DFT results

With DFT (r2SCAN), we obtain for CaMg2WN4 (Pmn21) a modulus of the magnesium nuclear quadrupole coupling e²Qq/h of 2.99 MHz, a highest Mg NQR frequency of 0.891 MHz, a main component V_zz of the EFG tensor at W of 12.3 ×10²¹ V/m² and an EFG asymmetry parameter η at the W site of 0.92.

Calculations on a cubic TiC(100)/monoclinic La2SiO5(010) stack with r2SCAN+rVV10 (remark: this method failed a lab check: work of separation) yield an interfacial work of separation of 0.87 J/m^2.

With r2SCAN+U, we obtain for MnGeTeO6 (P312) (at 300 K) a lattice thermal conductivity along the a axis of 13 W/m·K, a κ_L along b of 13 W/m·K and a lattice thermal conductivity κ_l in the c direction of 5.9 W/m·K.

With MACE-MPA-0 (machine-learned potential), we obtain for NbSi2 (Cmcm) (+2.4% biaxial strain in the (001) plane, other dimensions held) a lowest q = 0 optical phonon frequency ν_opt (minus sign if imaginary) of 58.08 1/cm.

With DFT (r2SCAN), we obtain for In2SbP (P-4m2) a maximum zone-centre phonon frequency ω_max of the modelled cell of 286.3 1/cm and a formation energy referenced to the F-43m phases of InP and InSb of 54.20 meV atom⁻¹.

Calculations on K3NaAg2SbBi (Pm) (Pm order with 52% unlike pairs) with hybrid DFT (HSE06) yield a unit cell dimension a of 6.872 angstrom, a unit-cell edge length b of 6.191 angstrom, a unit cell dimension c of 6.498 angstrom, a ρ of 4.219 g/cm³ and a ⟨d_NN⟩ of 3.126 angstrom.

Calculations on Ca(PF6)2 (P-4m2) with r2SCAN+rVV10 yield an ab-plane hole mass of 8.4 mₑ and an effective mass of holes in the c direction of 3.8 mₑ.

Calculations on TmTl (Pm-3m) with DFT (r2SCAN) yield an incompressibility of 63 GPa.

With r2SCAN with HSE06's shift, we obtain for amorphous (HfO2)0.454(TiO2)0.335(Al2O3)0.081(ZrO2)0.13 (remark: a learned potential made the glass) a computed optical band gap (Tauc) of 4.33 eV and a RI at 633 nm of 2.158.

Calculations on Ti23MoN25Br12F11 (Pmm2) with r2SCAN+rVV10 yield a volume per atom of 16 Å³ per atom.

With r2SCAN+rVV10, we obtain for lithium niobite (LiNbO2) a shear modulus of 116 GPa and a Young's modulus E of 284 GPa.

With r2SCAN+rVV10 shifted to the HSE06 gap, we obtain for Tl2InI3 (Immm) a long-wavelength refractive index of 2.49, a high-frequency dielectric constant of 6.21, a real part of the complex refractive index at 589 nm of 2.82, a double refraction at long wavelengths of 0.006, a refractive-index anisotropy at 589 nm of 0.026 and an energy at which direct absorption first reaches 1 per micrometre of 2.18 eV.

Calculations on BiGaO3 (P21/c) with DFT (r2SCAN) yield an electron effective mass along [100] of 0.94 mₑ, an electron effective mass m_e* along the b direction of 1.8 mₑ and an effective mass of electrons along the ab-plane normal of 2.4 mₑ.

With DFT (r2SCAN), we obtain for CaAlAsO (P63mc) (remark: without LO-TO splitting) a maximum zone-center phonon frequency (no LO-TO splitting) of 795 1/cm.

Calculations on Hg2ZnS3 (Cmc21) with r2SCAN with spin–orbit coupling (remark: The undoped crystal's own electrons and holes change the coefficient by 10 μV/K or more up to 10¹⁸ per cm³ at 600 K and up to 10¹⁹ at 900 K, and the second set's often at heavier doping and lower temperature too. Those values, of which some even have their sign reversed, hang on the gap, and on giving electrons and holes the same relaxation time. r2SCAN usually makes a gap too narrow. HSE06 gives these bands a gap of 1.25 eV) yield a Seebeck coefficient S (undoped, DOS scattering, 600 K) of -494 μV/K and a Seebeck coefficient S (undoped, DOS scattering, 900 K) of -317 μV/K.

Calculations on Ca2NiP2 (C2/m) with DFT (r2SCAN) yield a stiffness coefficient c44 of 40.0 GPa, a stiffness coefficient c55 of 62.8 GPa, a stiffness coefficient c66 of 39.1 GPa, a stiffness coefficient c15 of -15.6 GPa, a stiffness coefficient c25 of 5.2 GPa and a stiffness coefficient c35 of -11.7 GPa.

With GAM, we obtain for a neutral Ta monovacancy (V_Ta) (8-fold site) in Ta5Si3N (P63/mcm) (36-atom cell, from the pure elements) (remark: doubtful: it includes the strain energy of another functional's geometry) an energy of formation of 3.7 eV.

Calculations on valence-band holes in TiSnF6 (C2/c) with HSE06 with spin–orbit coupling yield a maximum power factor divided by relaxation time at room temperature of 13 ×10¹⁰ W/(m K² s).

With r2SCAN+U, we obtain for Fr2Np3O8(TeO3)2 (P-1) a largest spin magnetic moment in an atom-centered sphere of 0.83 μB.

Calculations on C5H2AgN5 (Pna21) with hybrid DFT (HSE06) yield a computed smallest direct band-gap energy E_g,dir of 3.16 eV and a bandgap calculated with spin–orbit coupling (SOC) of 3.16 eV.

With DFT-PBEsol, we obtain for MgHg4STe4 (Imm2) a lowest q = 0 optical phonon frequency ν_opt (minus sign if imaginary) of 14.45 1/cm, an average lattice thermal conductivity at room temperature of 0.864 W/m·K and a κ_l,avg (300 K, no isotope scattering) of 0.868 W/m·K.

Calculations on YScW4 (F-43m) with DFT (r2SCAN) yield an interband ε_2 at 3 eV of 14 and an interband ε_2 at 5 eV of 9.0.

With r2SCAN+D4, we obtain for Zr2SnC MAX phase (P63/mmc) a polycrystalline shear modulus G of 88.2 GPa, an aggregate Young's modulus of 218 GPa, a ν (polycrystalline) of 0.238, a stiffness matrix element C11 of 244 GPa, a stiffness matrix element C12 of 69.2 GPa and a stiffness matrix element C13 of 93.9 GPa. In experiments on it, the Young's modulus is 178 GPa.

Calculations on the CdZnSe2(0 0 1) surface (P-4m2) (top layer half a layer of Cd, then Se, from the bulk band edges) with r2SCAN+rVV10 yield a surface ionization energy of 5.5 eV.

Calculations on O vacancy in Bi2S6O21 (P-1) (site 2i at 0.23 0.7 0.03) with hybrid DFT (HSE06) (remark: further charges may be stable) yield a no-phonon line energy for hole trapping by the defect in charge state -1 of 4.02 eV, a lattice relaxation energy for hole capture by the -1 charge state of 2.03 eV, an avg. phonon energy (h⁺ capture at q = -1) of 74 meV, a classical NMP hole-capture barrier (initial charge state -1) of 0.49 eV, a vertical emission energy for radiative hole capture by the -1 state of 1.99 eV and a PL band width W(300 K) for hole capture by the -1 state of 0.96 eV.

With r2SCAN+rVV10, we obtain for a cubic ZnGa2O4(100)/cubic PtP2(100) stack an interfacial work of separation of 2.22 J/m^2, a minimum atom–atom distance between film and substrate of 1.62 angstrom and an interface dipole barrier of -0.617 eV.

Calculations on Rh3VS4 (P-43m) with DFT (r2SCAN) yield a magnetic moment per atom of 0.0 μB/atom.

Calculations on SrPd2SnSi (P4/nmm) with DFT (r2SCAN) yield a ħω_max of 39 meV.

With r2SCAN+rVV10, we obtain for amorphous (In2O3)0.681(HfO2)0.319 (remark: a learned potential made the glass) a mass density of 7.392 g/cm³, an elastic modulus of 119.740 GPa, a mean coordination of the cations of 5.797, a bond length (mean) of 2.150 angstrom and an energy of formation ΔE_f of -2.200 eV atom⁻¹.

Calculations on NdNiO3 (Pnma) with DFT (r2SCAN) yield a formation enthalpy of -2.5 eV atom⁻¹.

With r2SCAN+rVV10, we obtain for Cs2NaTlI4 (P2/m) a main component V_zz of the EFG tensor at Na of 0.174 ×10²¹ V/m², an EFG asymmetry parameter η at the Na site of 0.08, a modulus of the sodium nuclear quadrupole coupling e²Qq/h of 0.439 MHz, a highest Na NQR frequency of 0.220 MHz, a main component V_zz of the EFG tensor at Tl of 3.35 ×10²¹ V/m² and an EFG asymmetry parameter η at the Tl site of 0.58.

Calculations on AlN (Fm-3m) (-1.6% uniaxial strain along [111]) with DFT (r2SCAN) yield a unit cell dimension a of 4.016 angstrom, a ρ of 4.205 g/cm³, a ⟨d_NN⟩ of 2.008 angstrom, a minimum distance from Al to its nearest neighbors of 2.008 angstrom, a distance from aluminum to the furthest atom in its first coordination sphere of 2.008 angstrom and an average transverse strain of 0.121 %. Measurements on unstrained AlN (P63mc) find a density of 3.3 g/cm³ (ceramic, 99% purity). Measurements on unstrained AlN (rock-salt (B1), Fm-3m) find a = 4.045 Å (X-ray powder diffraction).